Calculated properties

Formula, Symmetry, Case, experiment, Functional, Remark, Result
tetragonal Pb₂TiSnO₆, I4/m, -, -, DFT-PBEsol, doubtful, directionally averaged hole effective mass (harmonic mean) 0.901 m0
Cu(111) surface under +1.5% strain at 400 °C and 100 Pa, -, -, -, PBE, -, lowest exchange energy Eex with the second layer 0.00 eV; activation energy for O + H 1.14 eV; log₁₀ of the cleaning time t_clean in s -2.35
B2 ScAl, -, -, -, DFT-r2SCAN, -, volumetric mass density 3.12 g/cm^3; energy relative to competing phases 7 meV atom⁻¹; cohesive energy 4.28 eV/atom; DOS at EF 0.36 per eV per atom
hexagonal Th₃IrPt₂Ga₃, P6̄2m, -, -, DFT-r2SCAN, -, magnetization M 0.00 μB per atom
tetragonal LaC₂, I4/mmm, at 8 GPa, -, DFT-PBEsol, -, (V − V0)/V0 -6.717 %
rock-salt HfC, -, -, resistivity 39 μΩ cm (298 K), DFT-r2SCAN, -, resistivity ρ at 300 K 13.1 uOhm cm
trigonal Ge₂(OH)₃F, P31m, -, -, "r2SCAN, static, by perturbation theory", -, static powder d_eff 3.65 pm/V; max. static d_eff (all polarizations parallel) 5.28 pm/V
orthorhombic Ca₃Rh₂Ge₃, Cmcm, -, -, DFT-r2SCAN, -, E_form -0.78 eV/atom
cubic Sr₂MnVO₆, Fm3̄m, -, -, DFT-r2SCAN, -, highest magnetic moment on any atom 2.22 μ_B; μ_0M_s 0.21 T; Fermi-level spin polarization magnitude 97 %; energy by which FM order is favored over the best competing order 54 meV per magnetic atom
monoclinic Cr₄O₅(OH)₃, Cm, -, -, r2SCAN+U, -, E_form -1.94 eV/atom
HgAs2O6, P-31m, -, "a = 4.84, c = 4.98 Å (PbSb2O6 type)", DFT-PBEsol, -, lattice parameter a 4.907 Å; c 5.009 Å; volumetric mass density 7.097 g/cm^3; mean distance to the closest neighbouring atom 1.911 Å
orthorhombic CaI₃(SCN), Pmn2₁, -, -, DFT-HSE06, -, theoretical direct band gap 1.75 eV
rhombohedral Ta₃W₃Al₂, R32, -, -, PET-OMAD-S (machine-learned potential), -, cell volume per atom 16.1 Å³ per atom
triclinic Cu₂Mg₃Ni₂O₈, P1̄, -, -, DFT-r2SCAN, -, volumetric mass density 5.08 g/cm^3; cohesive energy 4.74 eV/atom; DOS at EF 0.024 per eV per atom
rock-salt AgF, Fm3̄m, -, -, PBEsol with ACBN0's U's, -, average ACBN0 Hubbard U on the p orbitals of the most electronegative anion 3.8 eV
cubic VNiGa, F4̄3m, -, -, DFT-r2SCAN, -, E_form -0.25 eV/atom
rhombohedral TlCN, R3m, -, "TlCN (CsCl type, Pm-3m): density 5.96 g/cm³", DFT-r2SCAN, -, volumetric mass density 6.29 g/cm^3; energy relative to competing phases 374 meV atom⁻¹; cohesive energy 4.46 eV/atom
α-quartz SiO₂, P3₁21, -, "thermal conductivity 7.1 W/(m K) (quartz, polycrystal, 298 K), thermal conductivity 6.21 W/(m K) (in the basal plane, 300 K, TPRC recommended value from measurements), thermal conductivity 10.4 W/(m K) (along c, 300 K, TPRC recommended value from measurements)", DFT-PBEsol, doubtful, "orientation-averaged phonon thermal conductivity at 300 K 5.055 W/m·K; in-plane (⊥ c) lattice thermal conductivity at 300 K 4.017 W/m·K; c-axis lattice thermal conductivity at 300 K 7.131 W/m·K; isotopically pure lattice thermal conductivity κ_pure at 300 K, averaged over x, y and z 5.066 W/m·K"
VO₂(R), -, "double counting: following, kelvin: 600", "VO2 (phase not stated): optical gap 0.6 eV (semiconducting low-temperature phase, approximate, gradual absorption edge, optical absorption)", "PBEsol+DMFT at 600 K, paramagnetic", -, energy gap from paramagnetic DMFT 0.0 eV; effective mass enhancement from dynamical mean-field theory 2.1; DMFT Sommerfeld coefficient per mole of formula units 21.7 mJ/(mol K²); largest screened local moment along one axis from paramagnetic DMFT 0.7 μ_B; largest DMFT instantaneous local moment m_inst along the spin quantisation axis 1.57 μ_B
orthorhombic NOBr, Pnma, -, -, HSE06+D3, -, theoretical E_gap 2.88 eV
trigonal Mg₄O₃(OH)₂, P3̄m1, -, -, vdW-DF3-opt2, -, magnetization M 0.00 μB per atom
monoclinic Cu₄NbS₄Cl, P2₁, -, -, r2SCAN+rVV10, -, magnetization M 0.00 μB per atom
ZrSiC2, R3m, at 20 GPa, -, PBE0@PBE, -, theoretical minimum direct band gap 2.386 eV
monoclinic FeF₂, C2/m, -, "FeF2 (P42/mnm): cohesive energy 4.29 eV per atom (heats of formation); FeF2 (rutile, P42/mnm): density 4.28 g/cm³", DFT-r2SCAN, -, volumetric mass density 4.46 g/cm^3; energy relative to competing phases 40 meV atom⁻¹; cohesive energy 4.47 eV/atom
CuNbF6, R-3, -, -, DFT-r2SCAN, -, elongation of the equilibrium crystal habit 1.12; equilibrium morphology flatness 1; area-averaged γ of the equilibrium crystal shape (ECS) 0.16 J m-2; formation energy ΔEf for a 5 nm crystallite -2.804 eV/atom
rhombohedral ordered Mg₀.₅Zn₀.₅Se, R3̄m, -, -, DFT-PBEsol, doubtful: the gap is so narrow that the bands may be inverted, average electron effective mass 0.22 m0
tetragonal MgTe, P4₂/mnm, -, -, r2SCAN+rVV10, -, magnetization M 0.00 μB per atom
hcp Zn, P6₃/mmc, at 4 GPa, -, DFT-r2SCAN, -, D(E) averaged from about 0.2 eV below to about 0.2 eV above EF 0.176 states/eV per atom; ⟨vF⟩ 15.46 10⁵ m/s
B2 IrAl, Pm3̄m, -, -, DFT-PBEsol, doubtful, D(E) averaged from about 0.4 eV below to about 0.4 eV above EF 0.257 states/eV per atom
KThSe4, Cmmm, -, -, "r2SCAN+rVV10, from the optical spectrum", -, Drude plasma energy ħω_p 5.02 eV
rhombohedral LiMgF₃, R3c, -, -, DFT-r2SCAN, -, static dielectric constant ε0 6.8
PbSnTe4, P3m1, -, -, r2SCAN+rVV10, -, cell volume per atom 31.9 Å³ per atom